ZrNi3Ga2 (P63/mmc)
functional: r²SCAN
energy above the hull (EAH): 1 meV/atom
atomisation energy per atom: 4.76 eV atom⁻¹
electronic density of states at the Fermi level N(E$_F$): 0.52 per eV per atom
bare linear specific-heat coefficient γ$_b$: 7.38 mJ/(mol K²)
D$_{calc}$: 8.30 g/cm^3

tetragonal Rh-Sn compound RhSn$_2$ (No. 140)
functional: PBEsol+DMFT
electronic specific-heat coefficient γ: 2.892 mJ/(mol K²)

Ni2GeSi (P21/m)
functional: r²SCAN
50 K vibrational entropy: 5.6 J/(mol K)
100 K vibrational entropy: 26.8 J/(mol K)
200 K vibrational entropy: 72.0 J/(mol K)
298 K vibrational entropy: 106.0 J/(mol K)
600 K vibrational entropy: 172.0 J/(mol K)
1000 K vibrational entropy: 222.0 J/(mol K)

β-NaFeO2-type LiInSe$_2$
functional: r2SCAN+rVV10
heat capacity at 50 K and constant volume: 33.6 J/(mol K)
heat capacity at 100 K and constant volume: 60.0 J/(mol K)
heat capacity at 200 K and constant volume: 84.0 J/(mol K)
heat capacity at 298 K and constant volume: 92.0 J/(mol K)
heat capacity at 600 K and constant volume: 97.6 J/(mol K)
heat capacity at 1000 K and constant volume: 99.2 J/(mol K)
measured: heat capacity = 95.08 J/(mol K) (295 K, calorimetry)

monoclinic aluminum sulfide Al$_2$S$_3$ (No. 9)
functional: r²SCAN
50 K vibrational entropy: 8.5 J/(mol K)
100 K vibrational entropy: 31.0 J/(mol K)
200 K vibrational entropy: 78.0 J/(mol K)
298 K vibrational entropy: 116.5 J/(mol K)
600 K vibrational entropy: 195.0 J/(mol K)
1000 K vibrational entropy: 257.0 J/(mol K)
measured: Al2S3 (P61): standard entropy = 116.9 J/(mol K) (single crystal, 298 K)

orthorhombic Ta-Nb-W compound Ta$_4$NbW$_3$ (No. 47)
functional: r²SCAN
energy above the hull (EAH): 15 meV/atom
atomisation energy per atom: 7.84 eV atom⁻¹
electronic density of states at the Fermi level N(E$_F$): 0.89 per eV per atom
bare linear specific-heat coefficient γ$_b$: 16.80 mJ/(mol K²)
D$_{calc}$: 16.63 g/cm^3
formation enthalpy with spin-orbit coupling: -0.065 eV atom⁻¹

RuCoNiAl (I-4m2), (100) surface, 3.6 Å film
functional: PBEsol+DMFT
electronic specific-heat coefficient γ: 40.60 mJ/(mol K²)

rhombohedral Pd$_8$GeTe$_2$ (No. 161)
functional: r2SCAN, harmonic, at constant volume
lattice specific heat at 298 K in the harmonic approximation (r2SCAN): 266 J/(mol K)